Calculated properties

crystal & symmetry & case & functional & remark & volume [Å3/atom] & observed \\
\hline
cubic Zn$_6$VTi & Fm$\bar{3}$m, no. 225 & - & DFT (r2SCAN) & - & 14.3 & - \\
trigonal Pt$_3$Ge$_2$ & P$\bar{3}$m1, no. 164 & - & PET-MAD-S 1.6 (machine-learned potential) & - & 17.2 & Pt3Ge2 (Pnma): volume = 15.83 Å³/atom (diffraction) \\
trigonal PdCo$_5$ & P$\bar{3}$m1, no. 164 & at p = 15 GPa & CHGNet 0.3.0 (machine-learned potential) & - & 10.9 & - \\
monoclinic CoNaCl$_3$ & C2/c, no. 15 & - & r2SCAN+U+rVV10 & - & 25.1 & - \\
Eu2Zn7Al & P-4m2 & -1% uniaxial strain along [110] & DFT (r2SCAN) & - & 19.1 & - \\
tetragonal SnPd$_6$SbTe & I4mm, no. 107 & - & DFT (r2SCAN) & - & 18.8 & - \\
Fr2AgF4 & Cmce & - & DFT (r2SCAN) & - & 22.3 & - \\
LaNi4Ag & F-43m & - & DFT (r2SCAN) & - & 14.8 & - \\
monoclinic PbRb$_2$Br$_4$ & C2/m, no. 12 & - & DFT (PBEsol) & doubtful: it relaxed to a cell whose proportions differ from the given one's by over 8% & 36.1 & - \\
orthorhombic ordered Mg$_{0.5}$Cd$_{0.5}$Te & Amm2, no. 38 & uniaxial strain ε = +2% along [010] & SOGGA & - & 33.4 & - \\
triclinic CdCu$_2$GeSe$_3$S & P1, no. 1 & - & DFT (PBEsol) & - & 21.8 & - \\
Mg2LaZn2 & I4/mmm & -3% biaxial strain in the (110) plane & TM & - & 21.4 & - \\